Calculated properties

When Ni3Au3Pd2 (C222) is calculated with HISS, the atomic volume is 15 A^3/atom. When AgGeP (R3m) is calculated with PET-OMat-S+D3(BJ) (machine-learned potential), the atomic volume is 22 A^3/atom. When Bi4O3(BO3)2 (P21/c) is calculated with r²SCAN+rVV10, the atomic volume is 13 A^3/atom. Measurements on it find a volume of 13.55 Å³/atom (diffraction). We ran r²SCAN on Ti4NbC4N (I4/m) and found that its atomic volume is 10 A^3/atom. When BaHoAuTe3 (Cmcm) is calculated with r²SCAN+rVV10, the atomic volume is 31 A^3/atom. When Mg5InAl (P4/mmm) is calculated with GGA-PBEsol, the atomic volume is 23 A^3/atom. We ran r²SCAN+D3 on Na6Si3OS8 (P2_1/c) and found that its atomic volume is 21 A^3/atom. When zinc-blende HgS is calculated with Stillinger-Weber (force field), the atomic volume is 25 A^3/atom. When it is measured, the volume is 25.05 Å³/atom (diffraction). We ran r²SCAN+rVV10 on AlSb (P4_2/mnm) and found that its atomic volume is 31 A^3/atom. When AlSb (F-43m) is measured, the volume is 28.86 Å³/atom (diffraction). We ran GGA-PBEsol on B3N2As (I-4m2) and found that its atomic volume is 8 A^3/atom. We ran PET-MAD-S 1.6 (machine-learned potential) on LiTiZnGa (Pmmm) and found that its atomic volume is 15 A^3/atom. We ran HSE on ordered PbSe0.8Te0.2 (C2/m) and found that its atomic volume is 30 A^3/atom. When LuCu2ScO2Se2 (P4mm) is calculated with r²SCAN, the atomic volume is 15 A^3/atom. When MnTe2 (P-3m1) is calculated with r²SCAN+rVV10, the atomic volume is 26 A^3/atom. When MnTe2 (Pa-3) is measured, the volume is 27.89 Å³/atom (diffraction). We ran r²SCAN+rVV10 on Rb2Ge2Se5 (P2_1/c) and found that its atomic volume is 33 A^3/atom. We ran r²SCAN on Ti2C (Fd-3m) and found that its atomic volume is 13 A^3/atom. We ran r²SCAN+rVV10 on ordered RbSr0.5Ca0.5Cl3 (P2_1/c) and found that its atomic volume is 31 A^3/atom. When Ca5B3N6 (Im-3m) is calculated with r²SCAN, the atomic volume is 14 A^3/atom. We ran r²SCAN on InTaN (P-3m1) and found that its atomic volume is 17 A^3/atom. When Ba2Sr3CaS6 (C2/m) is calculated with r²SCAN+rVV10, the atomic volume is 28 A^3/atom. When LaRhBN (P4/nmm) is calculated with r²SCAN, the atomic volume is 14 A^3/atom. When U3Si (Pm-3m) is calculated with GGA-PBEsol, the atomic volume is 18 A^3/atom. Measurements on U3Si (Pm-3m) find a volume of 20.52 Å³/atom (diffraction). We ran optB88-vdW on ordered Hf0.5Zr0.5IrW (Imm2) and found that its atomic volume is 18 A^3/atom. We ran r²SCAN on Sr2Ni4AlGe3 (P-4m2) and found that its atomic volume is 17 A^3/atom. We ran r²SCAN on La3Rh4Sn4 (I-43m) and found that its atomic volume is 24 A^3/atom. When Au2ZnSiO4 (I-4) is calculated with r²SCAN, the atomic volume is 13 A^3/atom. We ran r²SCAN+U on Fe6OF11 (P1) and found that its atomic volume is 12 A^3/atom. When LaCo4Ga6 (P-6m2) is calculated with r²SCAN, the atomic volume is 15 A^3/atom. We ran r²SCAN on Mg2NCl (R-3m) and found that its atomic volume is 14 A^3/atom. We ran r²SCAN+U+rVV10 on Pb2WF8 (P-1) and found that its atomic volume is 14 A^3/atom. When monoclinic WO3 (P2_1/c) is calculated with GGA-PBE, the atomic volume is 14 A^3/atom. In experiments on it, the volume is 13.24 Å³/atom (diffraction). When Tl2Po5 (C2/m) is calculated with r²SCAN+rVV10, the atomic volume is 37 A^3/atom.